Simulation summary

Q: What does DFT-HSE06 give for BaZn$_3$SnN$_4$ (space group Cm)?
A: The calculated E$_g$^dir is 1.53 eV.

Task: estimate the DFT-HSE06 result for KYSi (space group P4/nmm).
Answer: calculated E$_g$^dir 1.22 eV

Task: estimate the r²SCAN+rVV10 result for K$_4$Cu$_3$Cl$_8$ (space group I4/mmm).
Answer: calculated E$_g$^dir 0.51 eV

Q: What does DFT-r2SCAN give for LiAl(SO$_4$)$_2$ (space group C2)?
A: The calculated E$_g$^dir is 6.60 eV.

Q: What does r²SCAN+rVV10 give for B$_2$O$_3$ (space group P2$_1$/m)?
A: The calculated E$_g$^dir is 7.07 eV.

Q: What does DFT-r2SCAN give for Mg2GeS4 (space group Pnma)?
A: The calculated E$_g$^dir is 2.92 eV.

Task: estimate the DFT-HSE06 result for BeSnP2 (space group I-42d).
Answer: calculated E$_g$^dir 1.76 eV

Experimentally, KBiSe2 (alloy, Fm-3m) has a band gap of 0.84 eV (diffuse reflectance).
Q: What does DFT-HSE06 give for β-KBiSe$_2$?
A: The calculated E$_g$^dir is 2.11 eV.

Q: What does r²SCAN+U give for MnCrWO$_6$ (space group P4$_2$nm)?
A: The calculated E$_g$^dir is 0.94 eV.

Task: estimate the DFT-HSE06 result for CoGaCrS4 (space group P3m1).
Answer: calculated E$_g$^dir 0.45 eV

Q: What does DFT-HSE06 give for Sb$_2$O$_2$(CO$_3$) (space group Cc)?
A: The calculated E$_g$^dir is 4.75 eV.

Task: estimate the DFT-HSE06 result for KCu$_2$VS$_4$ (space group Ama2).
Answer: calculated E$_g$^dir 2.14 eV

Task: estimate the DFT-HSE06 result for majindeite (Mg$_2$Mo$_3$O$_8$).
Answer: calculated E$_g$^dir 2.98 eV

Task: estimate the DFT-HSE06 result for BaPbSn$_2$O$_6$ (space group Imm2).
Answer: calculated E$_g$^dir 2.91 eV, density 8.12 g cm⁻³ and formation energy with respect to competing phases 48 meV per atom

Q: What does DFT-HSE06 give for GaNbCl7 (space group Immm)?
A: The calculated E$_g$^dir is 2.32 eV.

Q: What does DFT-HSE06 give for K$_2$MoCl$_4$ (space group P4/mmm)?
A: The calculated E$_g$^dir is 3.36 eV.